Simulation summary

self-consistent phonons (a learned potential corrected by r²SCAN, on DFT's structure as the potential relaxed it when warm) run on SrGaSiH [P3m1, No. 156], temperature: 300 finished: SCPH vibrational entropy S_vib at 300 K (r2SCAN-corrected potential) = 101.2 J/(mol K), SCPH stabilisation temperature with a machine-learned force field corrected to the r2SCAN level = 0.0 K
GGA-PBEsol run on Al [Fm-3m] finished: linear CTE α_avg (300 K) = 19.66 ppm/K, thermodynamic Grüneisen parameter γth at 300 K = 2.043, isobaric heat capacity at 300 K = 23.89 J/(mol K), S_298.15 = 26.96 J/(mol K); vs measured: linear thermal expansion coefficient = 23 10⁻⁶/K (344 K), Grüneisen parameter = 2.14 (adiabatic decompression), heat capacity = 24.3 J/(mol K) (300 K), standard entropy = 28.3 J/(mol K) (fcc, 298 K)
PBEsol, quasi-harmonic to first order, at constant pressure, with the electrons' part, if any run on intermetallic PaPtSn [F-43m, No. 216] finished: heat capacity at constant pressure at 300 K by PBEsol = 76.8 J/(mol K)
r²SCAN, harmonic, at constant volume run on strontium aluminum niobate (Sr2AlNbO6) [Fm-3m, No. 225] finished: r²SCAN-calculated harmonic lattice heat capacity Cv at 298 K = 192 J/(mol K)
r²SCAN, harmonic run on L12 ScIn3 finished: upper edge divided by lower edge of the lowest-frequency gap in the r2SCAN phonon spectrum (set to 1 without a gap) = 1, r2SCAN-calculated energy of zero-point motion = 20.9 meV per atom, S_vib(298 K, r2SCAN) = 170.0 J/(mol K)
GGA-PBEsol run on hcp Y [P63/mmc], at 4 GPa finished: lowest zone-center optical phonon frequency (negative if imaginary) = 86.84 cm-1, thermodynamic Grüneisen parameter γth at 300 K = 0.455, isobaric heat capacity at 300 K = 25.54 J/(mol K), S_298.15 = 43.26 J/(mol K); vs measured: Y (P63/mmc) at ambient pressure: Grüneisen parameter = 0.89, heat capacity = 26.4 J/(mol K) (298 K); Y (SOL-A, P63/mmc) at ambient pressure: standard entropy = 10.62 cal/(mol K) (298 K)
r²SCAN, harmonic, at constant volume run on intermetallic Li5Ga2 [R-3m, No. 166] finished: r²SCAN-calculated harmonic lattice heat capacity Cv at 298 K = 152.6 J/(mol K)
DFT-LDA run on B3 aluminum phosphide (AlP) finished: linear CTE α_avg (300 K) = 2.735 ppm/K, thermodynamic Grüneisen parameter γth at 300 K = 0.435, isobaric heat capacity at 300 K = 41.14 J/(mol K), S_298.15 = 42.14 J/(mol K); vs measured: linear thermal expansion coefficient = 4.5 10⁻⁶/K (zinc blende), heat capacity = 42.14 J/(mol K) (300 K, handbook value), standard entropy = 11.3 cal/(mol K) (298 K)
PET-OMAD-S (machine-learned potential) run on cadmium sulphide (CdS) [P63mc, No. 186] finished: lowest zone-center optical phonon frequency (negative if imaginary) = 32.40 cm-1, linear CTE α_avg (300 K) = 2.806 ppm/K, linear thermal expansivity normal to the c-axis at 300 K = 2.064 ppm/K, αc at 300 K = 4.290 ppm/K, thermodynamic Grüneisen parameter γth at 300 K = 0.326, isobaric heat capacity at 300 K = 46.40 J/(mol K); vs measured: CdS (greenockite, P63mc): linear thermal expansion coefficient = 4 10⁻⁶/K (along c); CdS (wurtzite, P63mc): linear thermal expansion coefficient = 4 10⁻⁶/K, linear thermal expansion coefficient = 4 10⁻⁶/K (in the basal plane, 300 K), Grüneisen parameter = -0.8 (low-temperature limit, from thermal expansion), heat capacity = 48.6 J/(mol K) (single crystal, 298 K)
PET-OMAD-S (machine-learned potential) run on YPb3S4 [Pm-3m] finished: linear CTE α_avg (300 K) = 20.68 ppm/K, thermodynamic Grüneisen parameter γth at 300 K = 2.362, isobaric heat capacity at 300 K = 200.72 J/(mol K), S_298.15 = 335.60 J/(mol K)
GGA-PBEsol run on In2AlAs3 (indium aluminum arsenide) [P-3m1, No. 164] finished: lowest zone-center optical phonon frequency (negative if imaginary) = 49.85 cm-1, linear CTE α_avg (300 K) = 18.20 ppm/K, thermodynamic Grüneisen parameter γth at 300 K = 2.155, isobaric heat capacity at 300 K = 152.22 J/(mol K), S_298.15 = 249.12 J/(mol K)
PET-OMAD-S (machine-learned potential) run on FeSeS [Pmn21] finished: linear CTE α_avg (300 K) = 8.548 ppm/K, thermodynamic Grüneisen parameter γth at 300 K = 1.492, isobaric heat capacity at 300 K = 65.61 J/(mol K), S_298.15 = 65.37 J/(mol K)
GGA-PBEsol run on zinc oxide (ZnO) finished: lowest zone-center optical phonon frequency (negative if imaginary) = 94.85 cm-1, linear CTE α_avg (300 K) = 3.507 ppm/K, thermodynamic Grüneisen parameter γth at 300 K = 0.541, isobaric heat capacity at 300 K = 40.32 J/(mol K), S_298.15 = 45.24 J/(mol K); vs measured: linear thermal expansion coefficient = 4 10⁻⁶/K (average coefficient), Grüneisen parameter = 0.81, heat capacity = 40.25 J/(mol K) (zincite, 298 K), standard entropy = 43.64 J/(mol K) (zincite, 298 K)
GGA-PBEsol run on Sc3BTl [Pm-3m, No. 221] finished: lowest zone-center optical phonon frequency (negative if imaginary) = 97.84 cm-1, linear CTE α_avg (300 K) = 9.723 ppm/K, thermodynamic Grüneisen parameter γth at 300 K = 1.259, isobaric heat capacity at 300 K = 114.95 J/(mol K), S_298.15 = 162.30 J/(mol K)
GGA-PBEsol run on gallium antimonide (GaSb) finished: linear CTE α_avg (300 K) = 6.457 ppm/K, thermodynamic Grüneisen parameter γth at 300 K = 0.728, isobaric heat capacity at 300 K = 47.80 J/(mol K), S_298.15 = 77.32 J/(mol K); vs measured: linear thermal expansion coefficient = 6.9 10⁻⁶/K (zincblende, 300 K), Grüneisen parameter = 0.75 (high-temperature value, thermal expansion), heat capacity = 48.5 J/(mol K) (298.15 K), standard entropy = 77.36 J/(mol K) (298 K)
PET-OMAD, quasi-harmonic to first order, at constant pressure (on a structure that the potential relaxed and DFT didn't) run on Hf2Si [I4/mcm] finished: heat capacity at constant pressure at 300 K by a learned potential = 70.8 J/(mol K)
r²SCAN+U, quasi-harmonic to first order, at constant pressure run on α-manganese(II) sulfate (MnSO4) finished: heat capacity at constant pressure at 300 K (r2SCAN+U) = 100.2 J/(mol K); vs measured: heat capacity = 100.4 J/(mol K) (298 K)
PET-OMAD-S (machine-learned potential) run on CuAu-ordered GaAlN2 [P-4m2] finished: lowest zone-center optical phonon frequency (negative if imaginary) = 245.2 cm-1, linear CTE α_avg (300 K) = 3.544 ppm/K, thermodynamic Grüneisen parameter γth at 300 K = 0.789, isobaric heat capacity at 300 K = 66.92 J/(mol K), S_298.15 = 54.96 J/(mol K)
PBEsol, harmonic run on Na4BaO3 (sodium barium oxide) [I-4m2, No. 119] finished: edge ratio ν_high/ν_low of the lowest-frequency vibrational band gap calculated with PBEsol (1 if no gap opens) = 1, PBEsol zero-point energy = 41.1 meV per atom, S_vib (298 K, PBEsol) = 225.6 J/(mol K), harmonic lattice specific heat at 298 K computed with the PBEsol functional = 179.2 J/(mol K)
PET-OMAD-S (machine-learned potential) run on CdAlGaS4 (cadmium aluminum gallium sulfide) [I-4, No. 82] finished: linear CTE α_avg (300 K) = 8.343 ppm/K, thermodynamic Grüneisen parameter γth at 300 K = 0.615, isobaric heat capacity at 300 K = 155.05 J/(mol K), S_298.15 = 203.07 J/(mol K)
GGA-PBEsol run on Cr3Si-type trimolybdenum silicide (Mo3Si) finished: linear CTE α_avg (300 K) = 5.738 ppm/K, thermodynamic Grüneisen parameter γth at 300 K = 1.770, isobaric heat capacity at 300 K = 91.56 J/(mol K), S_298.15 = 100.84 J/(mol K); vs measured: linear thermal expansion coefficient = 7.11 10⁻⁶/K (cubic), heat capacity = 93.1 J/(mol K) (single crystal, 298 K), standard entropy = 25.4 cal/(mol K) (298 K)
r²SCAN+rVV10, quasi-harmonic to first order, at constant pressure, with the electrons' part, if any run on rock salt lanthanum monoselenide (LaSe) [Fm-3m, No. 225] finished: heat capacity at constant pressure at 300 K (r2SCAN) = 49.8 J/(mol K); vs measured: heat capacity = 11.757 cal/(mol K) (298 K)
PBEsol, quasi-harmonic to first order, at constant pressure, with the electrons' part, if any run on YRhP (yttrium rhodium phosphide) [P63/mmc, No. 194] finished: heat capacity at constant pressure at 300 K by PBEsol = 71.4 J/(mol K)
PBEsol, harmonic, at constant volume run on RbAc2CuSeS3 [Cmcm, No. 63], element: Cu finished: harmonic lattice specific heat at 298 K computed with the PBEsol functional = 190.4 J/(mol K)
PBEsol with the coupling to phonons run on intermetallic LaPt [Cmcm, No. 63] finished: γ = 4.51 mJ/(mol K²); vs measured: Sommerfeld coefficient = 6 mJ/(mol K²)
self-consistent phonons (a learned potential corrected by r²SCAN, on DFT's structure as the potential relaxed it when warm) run on MgGeAs2 [I-42d], temperature: 300 finished: F_vib(300 K, SCPH, r2SCAN-corrected MLIP) = -15.7 meV per atom, SCPH vibrational entropy S_vib at 300 K (r2SCAN-corrected potential) = 128.0 J/(mol K), SCPH stabilisation temperature with a machine-learned force field corrected to the r2SCAN level = 0.0 K, degree of anharmonicity σ at 300 K from SCPH with a machine-learned potential corrected to r2SCAN, neglecting zero-point vibrations = 0.19
GGA-PBE run on antifluorite sodium sulphide (Na2S) finished: lowest zone-center optical phonon frequency (negative if imaginary) = 183.2 cm-1, linear CTE α_avg (300 K) = 27.02 ppm/K, thermodynamic Grüneisen parameter γth at 300 K = 1.376, isobaric heat capacity at 300 K = 73.11 J/(mol K), S_298.15 = 97.68 J/(mol K); vs measured: heat capacity = 82.8 J/(mol K) (298 K), standard entropy = 96.2 J/(mol K) (cubic, 298 K)
a learned potential, harmonic, on a structure that the potential relaxed and DFT didn't run on Sb2SiO5 [P21/c, No. 14] finished: upper edge divided by lower edge of the lowest-frequency gap in the phonon spectrum computed with a machine-learning force field (1 without a gap) = 1.01, ZPE (MLIP) = 77.7 meV per atom, MLIP vibrational entropy S_vib at 298 K = 156.0 J/(mol K)
PET-OMat, anharmonic (SCPH), on a structure that the potential relaxed and DFT didn't run on silver telluride (Ag2Te) [Pnma, No. 62], temperature: 600 finished: lattice vibrational entropy at T = 600 K (SCPH, ML force field) = 210.6 J/(mol K), SCPH stabilisation temperature with a machine-learned force field = 660 K
r²SCAN, harmonic, at constant volume run on Sc2InH2 (scandium indium hydride) [I4/mmm, No. 139], element: In finished: r²SCAN-calculated harmonic lattice heat capacity Cv at 298 K = 77.5 J/(mol K)
a learned potential, harmonic, at constant volume, on a structure that the potential relaxed and DFT didn't run on GaSi2P [R3m, No. 160] finished: lattice specific heat Cv at 298 K (harmonic phonons, ML potential) = 82.0 J/(mol K)
GGA-PBEsol run on Ru2Pt [P-3m1] finished: S_298.15 = 98.16 J/(mol K)